| compound | space group | case | method | Sommerfeld constant [mJ/(mol K²)] | expt. |
|---|---|---|---|---|---|
| TiCoNiCu | P4mm | (110) surface, 6.3 Å film | PBEsol+DMFT | 20.768 | - |
| tetragonal LaFe$_{4}$Al$_{8}$ | I4/mmm | -0.75% biaxial strain in the (001) plane | PBEsol+DMFT | 131.7 | - |
| Ti2Cr2AlC3 | P63/mmc | - | PBEsol+DMFT | 17.360 | - |
| TaFeIrNi | Pmmm | - | PBEsol+DMFT | 19.304 | - |
| monoclinic CoNi$_{4}$Cu$_{5}$ (100) | C2/m | 12.4 Å film | PBEsol+DMFT | 128.6 | - |
| NbS2 | R-3m | - | PBEsol+DMFT | 5.127 | NbS2 (P63/mmc): Sommerfeld coefficient = 18.39 mJ/(mol K²) (below 10 K, from the heat capacity, on a polycrystal) |
| tetragonal NbW$_{5}$Ta$_{2}$ | I4/mmm | - | PBEsol+DMFT | 9.168 | - |
| NbCu3 | Pm-3m | - | PBEsol+DMFT | 24.756 | - |
| hexagonal ordered Ta$_{0.5}$Nb$_{0.5}$Co$_{2}$ | P6$_{3}$mc | - | PBEsol+DMFT | 18.390 | - |
| trigonal Hf$_{3}$Zr$_{2}$RuN$_{6}$ | P3m1 | - | PBEsol+DMFT | 10.57 | - |
| hexagonal Fe$_{3}$GaSb$_{2}$ | P6/mmm | - | PBEsol+DMFT | 191.70 | - |
| monoclinic Al$_{3}$RhCo$_{4}$Ir$_{4}$ | P2/m | - | PBEsol+DMFT | 164.5 | - |